NbTiWCo [P4mm]; DFT (PBEsol); computed electronic band gap: 0.0 eV
NaYbP₂S₆ [P-1, No. 2]; DFT (PBEsol); computed electronic band gap: 0.0 eV
Sn₂Si₃ [R3m, No. 160]; hybrid DFT (HSE06); computed electronic band gap: 0.4 eV
PrFeGe₃ [I4mm, No. 107]; DFT (r2SCAN) (remark: 4f levels left out); computed electronic band gap: 0.0 eV
ZnAl₂GeP₄ [I-42m, No. 121]; hybrid DFT (HSE06); computed electronic band gap: 2.0 eV
LaRhPb [P-62m, No. 189]; DFT (r2SCAN); computed electronic band gap: 0.0 eV
La₂NiGeO₆ [P2₁/c, No. 14]; r2SCAN+U; computed electronic band gap: 3.6 eV
Ta4Se3S5 [P3m1], on the lattice of Pd4Se3S5; sX-LDA; computed electronic band gap: 0.0 eV
YbVO4 [I41/amd]; r2SCAN0; computed electronic band gap: 5.7 eV; vs expt.: band gap 3.79 eV (optical absorption)
LiYI3 [P21/m]; hybrid DFT (HSE06); computed electronic band gap: 0.9 eV
ZrSc3Au4 [I4mm]; hybrid DFT (HSE06); computed electronic band gap: 0.0 eV
K₂BaPb₄ [C2/c, No. 15]; DFT (r2SCAN); computed electronic band gap: 0.0 eV
Al₆N₅As [P31m, No. 157]; r2SCAN0; computed electronic band gap: 5.0 eV
Si₄Ge₇C₅ [Pm, No. 6]; DFT (r2SCAN); computed electronic band gap: 0.0 eV
Ta₃NbO₁₀ [P1, No. 1], [100] axis strained uniaxially by +3%; hybrid DFT (HSE06); computed electronic band gap: 4.5 eV
Bi₄Se₃S₃ [Pmc2₁, No. 26]; hybrid DFT (HSE06); computed electronic band gap: 1.7 eV
Bi₃O₃S [R-3, No. 148]; hybrid DFT (HSE06); computed electronic band gap: 0.0 eV
KPb [I4₁/acd, No. 142]; hybrid DFT (HSE06); computed electronic band gap: 0.8 eV
CdSn2I6 [C2/m], -1% uniaxial strain along [100]; HISS; computed electronic band gap: 2.4 eV
HfCu5Al [P4/mmm]; hybrid DFT (HSE06); computed electronic band gap: 0.0 eV
Mg₂ZnCdO₄ [C2/m, No. 12]; mBEEF; computed electronic band gap: 2.6 eV
Hf₂TiSe₃Te₃ [P3m1, No. 156], +4.5% uniaxial deformation along [11-20], cell otherwise fixed; HSE06+D3(BJ); computed electronic band gap: 0.0 eV
Rb₃K₃Te₂S₄ [P-62m, No. 189]; r2SCAN+rVV10; computed electronic band gap: 0.7 eV
rock-salt SnSe (110), 10.5 Å slab; HSE03; computed electronic band gap: 0.0 eV; vs expt.: bulk SnSe (Pnma): band gap 0.9 eV (approximate)
Gd2Si0.5Ge0.5O5 [P21/c], random alloy; hybrid DFT (HSE06); computed electronic band gap: 6.0 eV
(SF₆)(SeF₆)₇ [R-3, No. 148]; HSE06+D3; computed electronic band gap: 7.2 eV
V5Cu [Cmmm]; optB88-vdW; computed electronic band gap: 0.0 eV
orthorhombic LiMgN; hybrid DFT (HSE06); computed electronic band gap: 3.5 eV; vs expt.: LiMgN (alloy, Fm-3m): band gap 3.3 eV
coesite (SiO₂), biaxially strained by -1.6% in the (010) plane; DSH; computed electronic band gap: 10.3 eV; vs expt.: unstrained SiO2 (phase not stated): band gap 9.0 eV (300 K)
BN [Fmm2, No. 42]; hybrid DFT (HSE06); computed electronic band gap: 4.7 eV; vs expt.: BN (hexagonal (α-BN), P63/mmc): band gap 6.0 eV (approximate)
Ba₂TiAs₂ [Ibam, No. 72]; hybrid DFT (HSE06); computed electronic band gap: 0.0 eV
Cs₃BP₂ [C2/c, No. 15]; HSEsol; computed electronic band gap: 2.5 eV